Calculated properties

r²SCAN with HSE06 band edges predicts that V_O in trigonal LiInMo3O8 in P3m1 (3d position, fractional coordinates 0.16, 0.84, 0.78, optimal growth conditions for forming this defect) has a formation energy with Fermi level at valence band top (charge +2) of -0.01 eV, a formation energy with Fermi level at valence band top (charge +1) of 0.99 eV, a formation energy with Fermi level at valence band top (charge 0) of 2.06 eV, a formation energy with Fermi level at valence band top (charge -1) of 4.18 eV and a formation energy with Fermi level at valence band top (charge -2) of 6.90 eV.

r2SCAN meta-GGA gives YAl3C3 in P63/mmc a distance to the next valence band of 0.19 eV.

r2SCAN meta-GGA predicts that Ca2MgGe2O7 in P-421m has a r2SCAN gap without the coupling of 4.32 eV.

r2SCAN meta-GGA predicts that CaRuIrC2 in I-4m2 has a mean Bader charge (Ca) of 1.45 e, a mean Bader charge (Ru) of 0.33 e, a mean Bader charge (Ir) of 0.00 e and a mean Bader charge (C) of -0.89 e.

r2SCAN meta-GGA gives monoclinic Ca2IrCu2 in C2/c a states at the Fermi level of 0.39 per eV per atom.

r²SCAN + SOC gives electrons in Ba3SiO5 in P-43m a highest power factor over relaxation time (with a coefficient of at least 100 microvolt per K, 900 K) of 11 ×10¹⁰ W/(m K² s).

r²SCAN0 predicts that orthorhombic PbPtO3 in Cmcm has a calculated smallest direct gap of 2.729 eV.

HSE06 hybrid DFT predicts that monoclinic Fr2AmCl8 in C2/m has a calculated least direct gap of 2.11 eV.

r2SCAN meta-GGA gives rhombohedral Sr2Sc in R-3m a formation energy of 0.36 eV per atom.

r²SCAN+rVV10 predicts that tetragonal MgBeTe2 in P-4m2 has a distance to the next valence band of 0.00 eV.

r²SCAN+rVV10 predicts that orthorhombic K2CmCl5 in Pnma has a nearest neighbours (Cm–Cl) of 2.73 Å and a nearest neighbours (K–Cl) of 3.11 Å.

r2SCAN meta-GGA predicts that Ca3Cu8Ag in R3m has a states at the Fermi level of 0.52 per eV per atom.

DFT (PBEsol) gives RbNpCuS3 in Cmcm a volume of 23.6 Å³ per atom. Measurements on it find a volume of 24.26 Å³/atom (100 K, diffraction).

r2SCAN meta-GGA predicts that hexagonal RbGa3(SeO3)2F6 in P63mc has a bulk over shear modulus of 1.55, a longitudinal sound speed of 4.20 km/s, a transverse sound speed of 2.47 km/s, a mean sound speed of 2.74 km/s, a Debye temperature of 334 K and a minimum lattice thermal conductivity of 0.85 W/(m K).

r2SCAN meta-GGA gives orthorhombic Tl2Au4S3 in Pmmn a distance to the next valence band of 0.07 eV.

r2SCAN meta-GGA gives monoclinic V4WRh in C2/m an elastic constant (C44) of 84.6 GPa, an elastic constant (C55) of 101 GPa, an elastic constant (C66) of 87.1 GPa, an elastic constant (C15) of 15.0 GPa, an elastic constant (C25) of 2.6 GPa and an elastic constant (C35) of -15.2 GPa.